Simulation summary

compound	space group	case	theory	remark	result	experimental value
UCl3·6H2O	P2/c	-	r²SCAN+rVV10	-	mean on-site interatomic force constant (IFC) for U 224 N/m; mean on-site interatomic force constant (IFC) for O 558 N/m; mean on-site interatomic force constant (IFC) for H 261 N/m; mean on-site interatomic force constant (IFC) for Cl 49 N/m	-
KRb2TeF	P4/mmm, tetragonal	-	HSE06	-	calculated energy band gap 3.08 eV	-
CuMnO2	C2/m	-	revPBE+D3	-	G (polycrystalline average) 39.0 GPa; polycrystalline Young's modulus E 105 GPa; effective isotropic Poisson ratio 0.349; c11 116 GPa; c12 52.7 GPa; c13 83.4 GPa	-
Y2CSe	P63/mmc, hexagonal	-	r2SCAN	-	energy spacing of the two uppermost valence bands 0.00 eV	-
FeAl6	Cmcm	-	r2SCAN	-	F_vib including zero-point energy at 50 K 48 meV/atom; F_vib including zero-point energy at 100 K 46 meV/atom; F_vib including zero-point energy at 200 K 36 meV/atom; F_vib including zero-point energy at 298 K 16 meV/atom; F_vib including zero-point energy at 600 K -84 meV/atom; F_vib including zero-point energy at 1000 K -275 meV/atom	-
Sr2ZnAl2	Immm	-	r2SCAN	-	unscreened free-carrier plasma energy ħω_p 3.85 eV; minimum unscreened plasma energy over polarizations 2.10 eV; energy of the lowest plasmon mode 10.57 eV; −ε′/ε″ (633 nm) 0.25; fraction of incident sunlight absorbed by an opaque specimen 40 %; VLT (10 nm film) 28 %	-
HoTmGeBr2	P3m1	-	HSE06	4f levels left out	calculated band gap of the monolayer 0.54 eV	-
La8P4Se2S	C2/m, monoclinic	[010] axis strained uniaxially by -2.4%	HSE06	-	DOS near E_F (about ±0.4 eV) 0.419 states/eV per atom; E_strain 8.533 meV/atom; applied uniaxial stress (σ > 0 for tension) -4.125 GPa	-
Nb3Fe	Fm-3m, cubic	same cell size and shape as Nb3Ru	MACE-MPA-0 (machine-learned potential)	-	lowest zone-centre optic mode frequency (negative when imaginary) 172.3 1/cm	-
Sr-122	I4/mmm, tetragonal	neutral iron-site vacancy (V_Fe), under iron-rich conditions	r2SCAN	-	formation energy 0.58 eV	-
BaAs2Te4	Fdd2, orthorhombic	-	r²SCAN+rVV10	-	density of states effective mass for electrons 1.3 m_0; N_c at 300 K 3.6e+19 per cm³; energy separation to the next conduction band 0.66 eV; m_h* 0.86 m_0; hole DOS effective mass 1.5 m_0; effective density of states in the valence band at 300 K 4.5e+19 per cm³	-
Sr2La2O5	Cmce, orthorhombic	interstitial carbon (C_i)	r²SCAN, against HSE06's band edges	-	donor level below the CBM 2.03 eV; acceptor ionization energy 3.29 eV; ionization energy of the deepest defect level, measured from the nearer band edge 2.03 eV	-
chalcopyrite MgSnAs2	-	-	r²SCAN+rVV10	-	energy spacing of the two uppermost valence bands 0.03 eV	-
Ga2SbS4	I4/m, tetragonal	+1.6% (001) biaxial strain	MACE-MPA-0 (machine-learned potential)	-	lowest zone-centre optic mode frequency (negative when imaginary) -52.41 1/cm	-
CuAmSe2	P3m1, trigonal	-	r2SCAN	-	average partial charge on copper by Bader partitioning 0.42 e; average partial charge on americium by Bader partitioning 1.55 e; average partial charge on selenium by Bader partitioning -0.98 e	-
LaCu2Zn	Pnma, orthorhombic	-	r2SCAN	-	bandwidth of hyperbolic dispersion 0.00 eV; absorptive part ε_2 of the interband dielectric function averaged from 800 to 2500 nm 41	-
spinel cadmium gallate	-	-	G0W0@r²SCAN	-	calculated G₀W₀ gap 3.81 eV	band gap 3.5 eV (powder, diffuse reflectance)
CaCN2(01-12) (R-3m) on top of GaN(11-20) (P63mc)	-	-	r²SCAN+rVV10	-	W_sep 0.83 J/m^2; shortest nearest-neighbour distance across the interface 2.04 Å; interface dipole Δ -0.85 eV	-
Cu3P8S6Cl3	Pnma, orthorhombic	-	r2SCAN	-	density of states effective mass for electrons 5.7 m_0; N_c at 300 K 3.4e+20 per cm³; energy separation to the next conduction band 0.00 eV; m_h* 1.5 m_0; hole DOS effective mass 2.1 m_0; effective density of states in the valence band at 300 K 7.6e+19 per cm³	-
ilmenite magnesium titanate	-	-	r2SCAN	-	strongest IR peak position 326 1/cm; I_IR of the strongest band 1404 km/mol; total IR intensity 5625 km/mol; max. polar LO freq. 815 1/cm	-
Hf4AlC2P	P-6m2	-	r2SCAN	-	centre of gravity of the occupied P 3p states with respect to the Fermi energy -3.20 eV	-
α-gallium oxide	R-3c, rhombohedral	-	diffusion Monte Carlo on cohesion (with LDA's fixed nodes)	-	DMC cohesive energy 5.21 eV atom⁻¹	Ga2O3 (C2/m): cohesive energy 4.94 eV per atom (heats of formation)
Ta3PdZn2	P4/mmm, tetragonal	-	PET-MAD-S 1.6 (machine-learned potential)	-	maximum zone-centre phonon frequency ω_max of the modelled cell 227.2 1/cm	-
Cu5In	P-62m	-	r2SCAN	-	reflectivity (450 nm) 54 %; reflectivity (550 nm) 75 %; reflectivity (633 nm) 87 %; reflectivity (650 nm) 88 %	-